Computed values

[HSE06+D3] diindium tritelluride (space group R3̄m): volume = 28.8 Å³ per atom; vs measured: In2Te3 (F-43m): volume = 35.18 Å³/atom (diffraction)
[r2SCAN meta-GGA] SrCaO(O2) (space group P4/nmm): volume = 14.0 Å³ per atom